Calculated properties

r²SCAN run on tetragonal Ti2WZrSi4 in I-4m2 finished: volume = 16.9 Å³/atom
r²SCAN+rVV10 run on tetragonal NbRb3Te4 in P-42_1c finished: lowest optical vibration at Γ = 8 cm⁻¹, highest vibration at Γ, with the longitudinal shift = 264 cm⁻¹
GGA-PBE run on CsPt2Ge in R-3m, (0001) surface finished: work function = 1.19 eV
r²SCAN+rVV10 run on hexagonal AuKSb in P6_3/mmc finished: bulk modulus = 35 GPa
PET-OMAD-S (machine-learned potential) run on hexagonal molybdenum phosphide (remark: without LO-TO splitting) finished: highest zone-center phonon frequency = 401 cm-1; vs experiment: highest zone-centre phonon = 409 cm⁻¹ (single crystal, Raman at room temperature)
r²SCAN run on cubic Mo2WRu in Fm-3m finished: lowest optical phonon at the zone centre (negative if imaginary) = -79.61 cm⁻¹
GGA-PBEsol run on cubic GaPtBa in P2_13 finished: formation energy = -0.79 eV/atom
GGA-PBEsol run on tetragonal AlNaSi in P4/nmm, (001) in-plane biaxial strain of +2% finished: strain normal to the (001) plane = -1.198 %